Computed values

Calculations on trigonal Ti<sub>2</sub>Nb<sub>4</sub>CN<sub>5</sub> (space group P3m1) with PBEsol+DMFT yield a Sommerfeld coefficient of 21.94 mJ/(mol K²).

Calculations on trigonal Pd<sub>5</sub>Al<sub>6</sub> (space group P-3m1) with a learned potential, harmonic, at constant volume, without any electrons' part, on a structure that the potential relaxed and DFT didn't yield a harmonic heat capacity at 298 K by a learned potential of 252 J/(mol K).

With r2SCAN, we obtain for MgMoN2 (space group P63/mmc) a lowest zone-center optical phonon frequency (negative if imaginary) of 124.7 cm-1, a direction-averaged CLTE at room temperature of 5.369 10⁻⁶/K, a linear thermal expansion coefficient perpendicular to the c axis at room temperature of 5.139 10⁻⁶/K, a CTE ∥ c at room temperature of 5.828 10⁻⁶/K, a mean Gruneisen parameter ⟨γ⟩ (300 K) of 1.480 and a heat capacity at constant pressure (300 K) of 67.72 J/(mol K).

Calculations on tetragonal LaMnIrGe<sub>2</sub> (space group I-4m2) with r2SCAN yield a formation energy relative to the convex hull of 0.0 meV atom⁻¹, an atomization energy per atom of 5.18 eV per atom, a N(E<sub>F</sub>) of 0.40 per eV per atom, a bare electronic specific heat coefficient γ of 4.70 mJ/(mol K²), a mass per unit volume of 9.37 g/cc and a formation energy with SOC of -0.770 eV per atom.

With r2SCAN+rVV10, we obtain for amorphous B46H38N16 at 1.966 g/cm³ (remark: a learned potential made the glass) a phonon entropy S<sub>ph</sub> (T = 300 K) of 0.649 k_B per atom and a zero-point vibrational energy (ZPVE) of 196 meV atom⁻¹.

With r2SCAN, we obtain for triclinic LuWO<sub>4</sub>Cl (space group P-1) a lattice vibrational entropy at 50 K of 18.9 J/(mol K), a lattice vibrational entropy at 100 K of 57.4 J/(mol K), a lattice vibrational entropy at 200 K of 126.0 J/(mol K), a lattice vibrational entropy at 298 K of 177.1 J/(mol K), a lattice vibrational entropy at 600 K of 282.1 J/(mol K) and a lattice vibrational entropy at 1000 K of 366.8 J/(mol K).

With r2SCAN, we obtain for orthorhombic YNiGe<sub>2</sub> (space group Immm) a formation energy relative to the convex hull of 14 meV atom⁻¹, an atomization energy per atom of 4.86 eV per atom, a N(E<sub>F</sub>) of 0.36 per eV per atom, a bare electronic specific heat coefficient γ of 3.44 mJ/(mol K²) and a mass per unit volume of 6.95 g/cc.

Calculations on hexagonal Pd<sub>2</sub>CuAu<sub>3</sub>In<sub>3</sub> (space group P-62m) with r2SCAN yield a formation energy relative to the convex hull of 77 meV atom⁻¹, an atomization energy per atom of 3.55 eV per atom, a N(E<sub>F</sub>) of 0.27 per eV per atom, a bare electronic specific heat coefficient γ of 5.76 mJ/(mol K²), a mass per unit volume of 12.83 g/cc and a formation energy with SOC of -0.263 eV per atom.

With r2SCAN, we obtain for orthorhombic Sc<sub>6</sub>RuCu<sub>5</sub> (space group Cmmm) a formation energy relative to the convex hull of 5 meV atom⁻¹, an atomization energy per atom of 4.50 eV per atom, a N(E<sub>F</sub>) of 0.71 per eV per atom, a bare electronic specific heat coefficient γ of 19.9 mJ/(mol K²) and a mass per unit volume of 5.65 g/cc.

Calculations on amorphous Cu64La23Al13 with r2SCAN (remark: a learned potential made the glass) yield a N(E<sub>F</sub>) of 0.52 per eV per atom and a Sommerfeld constant from the bare density of states of 1.4 ×10⁻⁴ k_B/K per atom.

With PBEsol+DMFT, we obtain for trigonal W<sub>2</sub>MoSiC<sub>4</sub> (space group P3m1) (P3m1 ordering, 40% unlike pairs) a Sommerfeld coefficient of 10.464 mJ/(mol K²).

Calculations on monoclinic La<sub>4</sub>AgSe<sub>2</sub>S (space group P2/m) with r2SCAN+rVV10 yield a formation energy relative to the convex hull of 67 meV atom⁻¹, an atomization energy per atom of 5.32 eV per atom, a N(E<sub>F</sub>) of 0.76 per eV per atom, a bare electronic specific heat coefficient γ of 14.32 mJ/(mol K²) and a mass per unit volume of 6.32 g/cc.

With r2SCAN, we obtain for tetragonal Mg<sub>2</sub>AgBi (space group P4/mmm) a formation energy relative to the convex hull of 150 meV atom⁻¹, an atomization energy per atom of 2.25 eV per atom, a N(E<sub>F</sub>) of 0.27 per eV per atom, a bare electronic specific heat coefficient γ of 2.52 mJ/(mol K²), a mass per unit volume of 6.87 g/cc and a formation energy with SOC of -0.090 eV per atom.

With PBEsol+DMFT, we obtain for tetragonal Hf<sub>8</sub>NiCo<sub>3</sub> (space group P4/mmm) (+0.75% (001) biaxial strain) a Sommerfeld coefficient of 47.92 mJ/(mol K²).

Calculations on orthorhombic BaTm<sub>2</sub>O<sub>4</sub> (space group Pnma) with r2SCAN yield a Cv (T = 50 K) of 32.2 J/(mol K), a Cv (T = 100 K) of 73.5 J/(mol K), a Cv (T = 200 K) of 125.3 J/(mol K), a Cv (T = 298 K) of 147.7 J/(mol K), a Cv (T = 600 K) of 166.6 J/(mol K) and a Cv (T = 1000 K) of 171.5 J/(mol K).

With first-order quasi-harmonic phonons in HSE06 (with r2SCAN's k-mesh correction), we obtain for La3YO6 (space group Ia-3) an average linear thermal expansion coefficient at room temperature (HSE06) of 7.9 10⁻⁶/K, an average linear CTE (300–1000 K, HSE06) of 8.8 10⁻⁶/K, a mode-averaged Gruneisen parameter ⟨γ⟩ from HSE06 at room temperature of 1.41, a thermal pressure coefficient γ<sub>V</sub> at room temperature calculated with HSE06 of 2.86 MPa/K, a B<sub>Reuss</sub> at room temperature from HSE06 of 118.8 GPa and a heat capacity at constant pressure at 300 K by HSE06 of 215 J/(mol K).

Calculations on hexagonal BaGe<sub>3</sub> (space group P6<sub>3</sub>/mmc) with PBEsol with the coupling to phonons yield a linear specific heat coefficient of 6.03 mJ/(mol K²). In experiments on BaGe3 (I4/mmm), the Sommerfeld coefficient is 6.32 mJ/(mol K²) (from the heat capacity, on a polycrystal).

Calculations on Sr2PtCu (space group Amm2) with r2SCAN yield a formation energy relative to the convex hull of 10 meV atom⁻¹, an atomization energy per atom of 3.82 eV per atom, a N(E<sub>F</sub>) of 0.41 per eV per atom, a bare electronic specific heat coefficient γ of 3.88 mJ/(mol K²), a mass per unit volume of 6.65 g/cc and a formation energy with SOC of -0.502 eV per atom.

Calculations on Ag<sub>9</sub>In<sub>4</sub> in which antimony replaces 2 of 16 indium atoms with r2SCAN yield a relative volume of formation of -6.02 %, a Δ<sub>f</sub>H of -0.0311 eV/atom and an E<sub>hull</sub> (compound itself excluded from the hull) of 0.030 eV/atom.

Calculations on BaCaCoN2 (space group C2/m) with PBEsol+DMFT yield a Sommerfeld coefficient of 58.25 mJ/(mol K²).

Calculations on monoclinic K<sub>2</sub>MnF<sub>5</sub>·H<sub>2</sub>O (space group P2<sub>1</sub>/m) with r2SCAN+U yield a Cv (T = 50 K) of 57 J/(mol K), a Cv (T = 100 K) of 119 J/(mol K), a Cv (T = 200 K) of 182 J/(mol K), a Cv (T = 298 K) of 209 J/(mol K), a Cv (T = 600 K) of 240 J/(mol K) and a Cv (T = 1000 K) of 253 J/(mol K).

With PBEsol+DMFT, we obtain for HfFe2Al (space group Fm-3m) (+2% uniaxial strain along [110], other dimensions held) a Sommerfeld coefficient of 26.664 mJ/(mol K²).

With r2SCAN, we obtain for hexagonal Ti<sub>3</sub>Ir<sub>2</sub>Ga<sub>3</sub> (space group P-62m) a formation energy relative to the convex hull of 61 meV atom⁻¹, an atomization energy per atom of 5.32 eV per atom, a N(E<sub>F</sub>) of 0.27 per eV per atom, a bare electronic specific heat coefficient γ of 5.04 mJ/(mol K²), a mass per unit volume of 9.73 g/cc and a formation energy with SOC of -0.717 eV per atom.

Calculations on Mn4GeC2As (space group P-6m2) with r2SCAN yield a formation energy relative to the convex hull of 173 meV atom⁻¹, an atomization energy per atom of 4.40 eV per atom, a N(E<sub>F</sub>) of 0.34 per eV per atom, a bare electronic specific heat coefficient γ of 6.40 mJ/(mol K²) and a mass per unit volume of 7.10 g/cc.

Calculations on tetragonal BaPdAuGaSn (space group P4/nmm) with r2SCAN yield a formation energy relative to the convex hull of 57 meV atom⁻¹, an atomization energy per atom of 3.82 eV per atom, a N(E<sub>F</sub>) of 0.52 per eV per atom, a bare electronic specific heat coefficient γ of 6.05 mJ/(mol K²), a mass per unit volume of 8.74 g/cc and a formation energy with SOC of -0.698 eV per atom.

With r2SCAN+rVV10, we obtain for Ba2YbInSe5 (space group Cmc21) a formation energy relative to the convex hull of 0.0 meV atom⁻¹, an atomization energy per atom of 4.38 eV per atom, a N(E<sub>F</sub>) of 0.17 per eV per atom, a bare electronic specific heat coefficient γ of 3.60 mJ/(mol K²), a mass per unit volume of 6.00 g/cc and a formation energy with SOC of -1.844 eV per atom.

Calculations on orthorhombic Mg<sub>2</sub>Au<sub>8</sub>Ge (space group Immm) with r2SCAN yield a formation energy relative to the convex hull of 67 meV atom⁻¹, an atomization energy per atom of 3.39 eV per atom, a N(E<sub>F</sub>) of 0.29 per eV per atom, a bare electronic specific heat coefficient γ of 7.5 mJ/(mol K²), a mass per unit volume of 14.33 g/cc and a formation energy with SOC of -0.238 eV per atom.

Calculations on tetragonal MnCo<sub>5</sub>Al<sub>4</sub> (space group P4/mmm) with r2SCAN yield a formation energy relative to the convex hull of 16 meV atom⁻¹, an atomization energy per atom of 4.57 eV per atom, a N(E<sub>F</sub>) of 0.26 per eV per atom, a bare electronic specific heat coefficient γ of 6.1 mJ/(mol K²) and a mass per unit volume of 6.65 g/cc.

With r2SCAN+U, we obtain for triclinic Fe(SeO<sub>4</sub>)F (space group P-1) a Cv (T = 50 K) of 21.7 J/(mol K), a Cv (T = 100 K) of 57.4 J/(mol K), a Cv (T = 200 K) of 104.3 J/(mol K), a Cv (T = 298 K) of 128.8 J/(mol K), a Cv (T = 600 K) of 158.9 J/(mol K) and a Cv (T = 1000 K) of 168.0 J/(mol K).

With PBEsol+DMFT, we obtain for cubic ZrPdAuTl (space group F-43m) a Sommerfeld coefficient of 3.568 mJ/(mol K²).

With r2SCAN, harmonic, we obtain for cubic CrBe<sub>3</sub> (space group Pm-3m) an upper bound over lower bound of the lowest forbidden phonon frequency range (DFT-r2SCAN, 1 if there is none) of 1.09, a phonon zero-point energy computed with the r2SCAN functional of 88.2 meV atom⁻¹ and an entropy of lattice vibrations at 298 K at the r2SCAN level of 42.8 J/(mol K).

Calculations on In8IrO8 (space group Fm-3m) with r2SCAN yield a formation energy relative to the convex hull of 47 meV atom⁻¹, an atomization energy per atom of 4.35 eV per atom, a N(E<sub>F</sub>) of 0.45 per eV per atom, a bare electronic specific heat coefficient γ of 18.2 mJ/(mol K²), a mass per unit volume of 7.62 g/cc and a formation energy with SOC of -1.460 eV per atom.